composition, source, volume of the conventional unit cell [Å³]
"LiGa (NaTl type (B32), Fd-3m, Z = 8)", measured, 239.3
"PaO2 (face-centred cubic, Fm-3m, Z = 4)", measured, 167.2
"HfC (Fm-3m, 8 atoms per cell)", measured, 99.77
"Mg10Si3H4O18 (Pnn2, 70 atoms per cell, diffraction)", measured, 625.7
"ThZn4 (body-centred tetragonal, I4/mmm, 10 atoms per cell)", measured, 188.2
"C8H20I4N2O2Pb (C2/c, 148 atoms per cell, 100 K, diffraction)", measured, 1885
"In2S3 (I41/amd, 80 atoms per cell, 293 K, diffraction)", measured, 1879
"Os (hcp, P63/mmc, 2 atoms per cell)", measured, 27.97